{"compound": "monoclinic Be2Cs2S3", "space_group": "C2/c", "method": "r²SCAN+rVV10", "computed band gap [eV]": 3.8}
{"compound": "RuCu", "space_group": "Pmma", "method": "r²SCAN", "computed band gap [eV]": 0.0}
{"compound": "CuFe2O4", "space_group": "P4122", "method": "r²SCAN+U", "computed band gap [eV]": 0.6}
{"compound": "tetragonal VTaO5", "space_group": "P4/n", "method": "HSE06", "computed band gap [eV]": 3.3}
{"compound": "triclinic C10H10BrNO3S", "space_group": "P-1", "method": "HSE06", "computed band gap [eV]": 3.3}
{"compound": "rhombohedral tricalcium aluminate (Ca3Al2O6)", "space_group": "R3", "method": "PBE0", "computed band gap [eV]": 5.9}
{"compound": "ScIn3S6", "space_group": "R3", "method": "r²SCAN+rVV10", "computed band gap [eV]": 1.9}
{"compound": "tetragonal BaSiN2", "space_group": "I-42d", "method": "GW (G0W0@r²SCAN)", "computed band gap [eV]": 3.4, "experiment": "BaSiN2 (Cmce): band gap 4.1 eV (powder, diffuse reflectance)"}
{"compound": "SrGe2F6", "space_group": "C2/m", "method": "HSE06", "computed band gap [eV]": 5.0}
{"compound": "MgY4Se7", "space_group": "Cm", "method": "AM05", "computed band gap [eV]": 0.6}
{"compound": "orthorhombic PdRuNb", "space_group": "Cmcm", "method": "r²SCAN", "computed band gap [eV]": 0.0}
{"compound": "rhombohedral Ti2Nb3Ta2", "space_group": "R-3m", "system": "on the lattice of Ta2W3Ti2", "method": "HSE06", "computed band gap [eV]": 0.0}
{"compound": "orthorhombic ordered Si0.5Ge0.5", "space_group": "Fmmm", "system": "at 2 GPa", "method": "M06-SX", "computed band gap [eV]": 0.3, "experiment": "Si0.5Ge0.5 (alloy, amorphous): optical gap 1.45 eV (film, hydrogenated a-Si,Ge:H, about 50 at.% Ge, glow discharge, Tauc plot)"}
{"compound": "monoclinic Sn2HfSe6", "space_group": "C2/m", "method": "r²SCAN", "computed band gap [eV]": 0.4}
{"compound": "orthorhombic ScAg2F5", "space_group": "Immm", "method": "LDA", "computed band gap [eV]": 1.3}
{"compound": "monoclinic Zn8Si18O47B2", "space_group": "C2", "method": "HSE06", "computed band gap [eV]": 5.8}
{"compound": "tetragonal ordered ZnSe0.5S0.25Te0.25", "space_group": "I-42m", "method": "SCAN", "computed band gap [eV]": 1.8}
{"compound": "MgHg2ZnTe4", "space_group": "P3m1", "system": "+1.12% shear strain between [11-20] and [0001]", "method": "RS-DDH", "computed band gap [eV]": 0.7}
{"compound": "ZnAs2", "space_group": "Pna21", "method": "r²SCAN", "computed band gap [eV]": 1.3, "experiment": "ZnAs2 (P21/c): band gap 1.05 eV (a direct gap, at an unstated temperature, from exciton absorption spectra)"}
{"compound": "tetragonal PdTa", "space_group": "P4/nmm", "method": "MS-PBEl", "computed band gap [eV]": 0.0}
{"compound": "tetragonal ordered InSb0.5P0.5", "space_group": "P-4m2", "method": "r²SCAN+D3(BJ)", "remark": "doubtful: the gap is so narrow that the bands may be crossed or inverted", "computed band gap [eV]": 0.1}
{"compound": "monoclinic Cd2PbRb2Se4", "space_group": "C2/m", "system": "+1% uniaxial strain along [010]", "method": "DD-RSH-CAM", "computed band gap [eV]": 2.4}
{"compound": "Co4SnGe", "space_group": "Pmc21", "method": "GGA-PBEsol", "computed band gap [eV]": 0.0}
{"compound": "monoclinic InAgMgTe3", "space_group": "Cm", "system": "on the lattice of MgAgGaTe3", "method": "TASK", "computed band gap [eV]": 1.5}